Crystal & Symmetry & Case & Method & Remark & Result & observed \\
\hline
CoGa$_{3}$ & No. 136 & - & r2SCAN & - & crystallographic density D$_{x}$ 7.28 g/cm³; E$_{coh}$ per atom 3.50 eV atom⁻¹; N(E$_{F}$) 0.197 per eV per atom & - \\
TiSiO$_{4}$ & No. 4 & - & SevenNet-0 (machine-learned potential) & without LO-TO splitting & highest optical phonon frequency at Γ 1176 cm⁻¹ & - \\
NaNd$_{2}$OsO$_{6}$ & No. 14 & - & r2SCAN+rVV10 & 4f moments left out & maximum on-site magnetic moment 1.37 Bohr magnetons; μ$_{0M}$ 0.00 T; lowest energy among non-FM spin configurations, referenced to FM -13 meV per magnetic atom & ordered moment 1.6 μB (for Nd, at 4 K, by neutron diffraction, on a powder) \\
Ba$_{2}$CrPaS$_{6}$ & No. 14 & - & r2SCAN & - & absolute local spin moment on Cr including SOC 2.68 Bohr magnetons & - \\
(110) BeAl$_{2}$Ge$_{2}$O$_{8}$ surface & No. 142 & - & r2SCAN & - & γ$_{surf}$ 1.5 J m⁻² & - \\
ordered ZrSe$_{0.5}$S$_{1.5}$ & No. 12 & interstitial H & HSE06 & - & (0/+) CTL above the VBM 1.33 eV; donor ionization energy (0/+) 0.01 eV & - \\
rock-salt CaO & No. 225 & +1.6% biaxial strain parallel to (111) & N12 & without LO-TO splitting & highest optical phonon frequency at Γ 249 cm⁻¹ & unstrained CaO (Fm-3m): highest zone-centre phonon 311 cm⁻¹ \\
amorphous Sn8Se92 & - & - & r2SCAN & a learned potential made the glass & low-frequency dielectric constant 9.144 & - \\
(40$\bar{1}$) ordered SiTe$_{0.5}$Se$_{1.5}$ surface & No. 8 & outermost layer Se, subsurface Se, from the bulk band edges & HSE06 & - & surface IP 6.1 eV & - \\
W2ReSi & P4/nmm & - & r2SCAN & - & modulus of elasticity in shear 167 GPa; modulus of elasticity 423 GPa & - \\
CaMg$_{5}$Pd$_{2}$ & No. 71 & - & r2SCAN & - & incompressibility 49 GPa & - \\
fluorite-type BaCl$_{2}$ & - & - & DD-RSH-CAM with spin-orbit coupling & - & theoretical band gap E$_{g}$ 8.9 eV & - \\
WFe$_{3}$ & No. 71 & - & r2SCAN & - & N(E$_{F}$) including spin-orbit coupling 0.50 per eV per atom; cohesive energy per atom with spin-orbit coupling (SOC) 5.22 eV atom⁻¹ & - \\
AgCu$_{2}$TaS$_{4}$ & No. 111 & - & r2SCAN & signs depend on the cell's orientation & electronic contribution to the electro-optic coefficient r63 0.55 pm/V; electronic contribution to the electro-optic coefficient r41 0.61 pm/V & - \\
h-BN & No. 194 & defect pair of B-site Mg and a N vacancy defect & HSE06 & - & pairing energy (energy cost of separating the pair) for $\mathrm{Mg_{B}}^{0}$ + $\mathrm{Vac_{N}}^{+}$ ⇌ ($\mathrm{Mg_{B}}$-$\mathrm{Vac_{N}}$)$^{+}$ 3.71 eV; pairing energy (energy cost of separating the pair) for $\mathrm{Mg_{B}}^{-}$ + $\mathrm{Vac_{N}}^{+}$ ⇌ ($\mathrm{Mg_{B}}$-$\mathrm{Vac_{N}}$)$^{0}$ 4.75 eV; pairing energy (energy cost of separating the pair) for $\mathrm{Mg_{B}}^{-}$ + $\mathrm{Vac_{N}}^{0}$ ⇌ ($\mathrm{Mg_{B}}$-$\mathrm{Vac_{N}}$)$^{-}$ 3.77 eV; pairing energy (energy cost of separating the pair) for $\mathrm{Mg_{B}}^{-}$ + $\mathrm{Vac_{N}}^{-}$ ⇌ ($\mathrm{Mg_{B}}$-$\mathrm{Vac_{N}}$)$^{2-}$ 2.64 eV & - \\
LaCu$_{2}$Sb$_{2}$O$_{4}$Te$_{2}$ & No. 139 & - & r2SCAN+rVV10 & - & mean net atomic charge of La from Bader analysis 2.16 e; mean net atomic charge of Cu from Bader analysis 0.21 e; mean net atomic charge of Sb from Bader analysis 1.78 e; mean net atomic charge of O from Bader analysis -1.33 e; mean net atomic charge of Te from Bader analysis -0.42 e & - \\